First-principles data

[DFT-r2SCAN] Pd7Cu4Ga in P-3m1: plasma frequency = 4.63 eV, rms Fermi velocity = 5.71 ×10⁵ m/s, resistivity times mean free path = 14.0 ×10⁻¹⁶ Ω m², lowest plasma frequency = 4.33 eV, highest plasma frequency = 5.18 eV, resistivity times mean free path along best axis = 12.7 ×10⁻¹⁶ Ω m²
[DFT-r2SCAN] MgScRhO4(0 0 1) in Imma, No. 74, outermost layer half a plane of Mg, subsurface Rh2O4, from the bulk band edges: surface ionization energy = 4.0 eV
[r²SCAN with spin–orbit coupling] Ag2SiSe3 in Cc, electrons: highest power factor over relaxation time (300 K) = 2.0 ×10¹⁰ W/(m K² s), highest power factor over relaxation time (600 K) = 5.3 ×10¹⁰ W/(m K² s), highest power factor over relaxation time (900 K) = 11 ×10¹⁰ W/(m K² s)
[r²SCAN+rVV10] Sn in Ia-3: density = 6.23 g/cm³, cohesive energy = 3.39 eV/atom, states at Fermi level = 0.193 per eV per atom [observed: Sn (phase not stated): cohesive energy 301 kJ/mol (atomization enthalpy at 0 K); Sn (white tin, I41/amd): density 7.3 g/cm³ (293 K)]
[DFT-r2SCAN] Ti4Mn3Fe in P4/mmm: nearest neighbours (Ti–Fe) = 2.58 Å, nearest neighbours (Ti–Mn) = 2.59 Å
[DFT-r2SCAN] NiAu4Zn2 in I4/mmm, No. 139: absorption of a small sphere in water (400 to 700 nm) = 15 μm²/μm³, absorption of a small sphere in water (700 to 1350 nm) = 3.2 μm²/μm³
[DFT-r2SCAN] CsAc(SeO4)2 in P-3, No. 147: energy above hull = 33 meV/atom, cohesive energy = 4.36 eV/atom, density = 4.22 g/cm³, formation energy with spin-orbit coupling = -1.689 eV/atom
[DFT-r2SCAN] Fe3Ni2 in Pmna, (100) surface, 4.0 Å film: work function = 4.7 eV
[DFT-r2SCAN] PdS2 in Pnnm: volume = 18 Å³ per atom [observed: PdS2 (Pbca): volume 18.99 Å³/atom (diffraction)]
[PET-MAD-S 1.6+D3(BJ) (machine-learned potential)] SiF4 in I-43m, No. 217, at 2 GPa (remark: without LO-TO splitting): highest zone-center phonon frequency = 966 cm⁻¹
[DFT-HSE06] Co4As4Te3Se in R3: calculated band gap = 1.1 eV
[DFT-r2SCAN] V2Ni9Sn in P4/mmm, No. 123: unscreened plasma energy of free electrons = 2.38 eV, least unscreened plasma energy over polarisations = 1.65 eV, lowest plasmon = 14.28 eV, plasmonic quality −ε1/ε2 at 633 nm = 0.30, sunlight absorbed by an opaque piece = 33 %, daylight through a 10 nm film = 13 %
[DFT-r2SCAN] Na6BaO4 in P42/nmc, No. 137: volume = 16 Å³ per atom
[DFT-r2SCAN] Y2NbRu2 in Immm, (101) surface, ending in half a plane of Nb over Y: tensile surface stress averaged over directions = 2.0 N/m
[r²SCAN+rVV10] ZnSnBi2 in I-42d, No. 122: density of states within about 0.2 eV of the Fermi level = 0.054 states/eV per atom
[r²SCAN+rVV10] P4/nmm LaOF(100) on Pca21 HfO2(110): work of separation = 1.73 J/m², shortest distance across = 2.05 Å, interface dipole = -1.47 eV